## Ba₂GeS₄ (Ama2, No. 40)
r2SCAN+rVV10 results
hole mass (along a): 1.1 m_e
hole mass (along c): 1.5 m_e
hole mass (along b): 2.6 m_e

## KLiHfTe₃ (P2₁/m, No. 11)
r2SCAN+rVV10 results
quadrupole coupling size (Li): 0.021 MHz
highest NQR line (Li): 0.010 MHz
field gradient Vzz (Hf): -8.24 ×10²¹ V/m²
field gradient's asymmetry (Hf): 0.07
quadrupole coupling size (Hf): 672 MHz
highest NQR line (Hf): 144 MHz

## Na₂FeAlMo₂O₁₀ (P6̄m2, No. 187)
r2SCAN+U results
shear modulus: 29 GPa
Young's modulus: 76 GPa

## C₁₀H₁₄Cl₆Ga₂S₂ (C2/c, No. 15)
r2SCAN+rVV10 results
mean Bader basin volume (Ga): 11.1 Å³
mean Bader basin volume (C): 10.9 Å³
mean Bader basin volume (H): 6.4 Å³
mean Bader basin volume (S): 20.3 Å³
mean Bader basin volume (Cl): 33.1 Å³

## RbCeS₂ (R3̄m, No. 166)
B1WC results
volume: 29.0 Å³/atom
observed: volume 29.77 Å³/atom (293 K, diffraction)

## Na2BiSbSe4 (P2/m)
r2SCAN+rVV10 results
bulk modulus: 42 GPa

## Y₂Fe₃Si₅ (P4/mnc, No. 128)
r2SCAN meta-GGA results
mean Bader charge (Y): 1.62 e
mean Bader charge (Fe): -0.42 e
mean Bader charge (Si): -0.40 e

## V₈C₂N (C2/m, No. 12)
r2SCAN meta-GGA results
field gradient Vzz (C): 1.20 ×10²¹ V/m²
field gradient's asymmetry (C): 0.72
field gradient Vzz (N): -1.31 ×10²¹ V/m²
field gradient's asymmetry (N): 0.24
quadrupole coupling size (N): 0.650 MHz
highest NQR line (N): 0.526 MHz

## MgGaSiN₃ (Cc, No. 9)
DFT (PBEsol) results
volume: 10.9 Å³/atom

## ZnCN₂ (R3̄m, No. 166)
r2SCAN meta-GGA results
distance to the next valence band: 0.00 eV

## Mn3GeO8 (Pmmm)
Boltzmann equation in r2SCAN results
remark: without scattering by spins
ratio of the best direction's lattice thermal conductivity to the worst's at 300 K by the Boltzmann equation in r2SCAN: 2.13
lattice thermal conductivity in its worst direction at 300 K by the Boltzmann equation in r2SCAN: 30.75 W/(m K)
mean lattice thermal conductivity in r2SCAN at 300 K: 43.4 W/(m K)

## Dion–Jacobson layered perovskite KCa₂Nb₃O₁₀ (P2₁/m, No. 11)
r2SCAN meta-GGA results
gap slope with pressure: 3.9 meV/GPa
calculated gap slope with log volume: -0.29 eV
calculated least direct gap slope with log volume: -0.29 eV
hydrostatic bulk modulus: 74.3 GPa
observed: KCa2Nb3O10 (orthorhombic): bulk modulus 68.5 GPa (powder, nonhydrostatic compression, no pressure medium, synchrotron X-ray diffraction)

## ZnScF₅ (C2/c, No. 15), electrons as charge carriers
r2SCAN with spin–orbit coupling results
Seebeck coefficient at 300 K (doping 1e+18 per cm³): -456 μV/K
Seebeck coefficient at 300 K (doping 1e+19 per cm³): -262 μV/K
Seebeck coefficient at 300 K (doping 1e+20 per cm³): -97 μV/K
Seebeck coefficient at 300 K (doping 1e+21 per cm³): -46 μV/K

## GaAlP₂ (P4̄m2, No. 115), interstitial hydrogen atom (Hᵢ)
HSE06 hybrid DFT results
transition level above valence band (+1/-1): 1.24 eV
transition level below conduction band (+1/-1): 1.05 eV

## Pd₂TiSb (P4/mmm, No. 123)
r2SCAN meta-GGA results
plasma frequency: 3.43 eV
rms Fermi velocity: 3.88 ×10⁵ m/s
resistivity times mean free path: 17.5 ×10⁻¹⁶ Ω m²
lowest plasma frequency: 3.03 eV
highest plasma frequency: 4.12 eV
resistivity times mean free path along best axis: 13.5 ×10⁻¹⁶ Ω m²

## MgZn₂Sb₂ (P3̄m1, No. 164)
r2SCAN meta-GGA results
mean Bader charge (Mg): 1.58 e
mean Bader charge (Zn): 0.38 e
mean Bader charge (Sb): -1.18 e

## Pt₆GaSn (Fm3̄m, No. 225), P = 3 GPa
PET-MAD-S 1.6 (machine-learned potential) results
volume: 15.4 Å³/atom

## ScMnRuSi₂ (I4̄m2, No. 119)
r2SCAN meta-GGA results
electrons per atom (filled shells, Sc 3d): 1.8
band centre from the Fermi level (filled shells, Sc 3d): -2.09 eV
electrons per atom (filled shells, Mn 3d): 5.7
band centre from the Fermi level (filled shells, Mn 3d): -2.73 eV
electrons per atom (filled shells, Ru 4d): 7.6
band centre from the Fermi level (filled shells, Ru 4d): -2.78 eV

## La₂Ni₁₅In₂ (R3̄m, No. 166)
r2SCAN meta-GGA results
volume: 13.7 Å³/atom

## Na₂LiMnF₆ (P2₁/c, No. 14)
HSE06 hybrid DFT results
sizes of the largest moments within atomic spheres (Mn): 3.29 μB

## In₃AlAs₄ (P4̄3m, No. 215), holes in the valence band
r2SCAN with spin–orbit coupling results
remark: The undoped crystal's own electrons and holes change the coefficient by 10 μV/K or more up to 10¹⁸ per cm³ at 900 K, and the second set's often at heavier doping and lower temperature too. Those values hang on the gap, and on giving electrons and holes the same relaxation time. r2SCAN usually makes a gap too narrow. HSE06 gives these bands a gap of 0.93 eV
highest power factor over relaxation time (with a coefficient of at least 100 microvolt per K, 300 K): 8.0 ×10¹⁰ W/(m K² s)
highest power factor over relaxation time (with a coefficient of at least 100 microvolt per K, 600 K): 32 ×10¹⁰ W/(m K² s)

## Ca₂Ta₂O₇ (C2/m, No. 12), electrons as charge carriers
r2SCAN with spin–orbit coupling results
highest power factor over relaxation time (300 K): 13 ×10¹⁰ W/(m K² s)
highest power factor over relaxation time (600 K): 11 ×10¹⁰ W/(m K² s)
highest power factor over relaxation time (900 K): 8.9 ×10¹⁰ W/(m K² s)

## CaLi₂SiSTe₃ (Cm, No. 8)
PET-OMat-S (machine-learned potential) results
energy of formation: -0.92 eV/atom

## Y2Cr4Si3C3 (C2/c)
r2SCAN meta-GGA results
mean Bader charge (Y): 1.67 e
mean Bader charge (Cr): 1.01 e
mean Bader charge (Si): -0.82 e
mean Bader charge (C): -1.63 e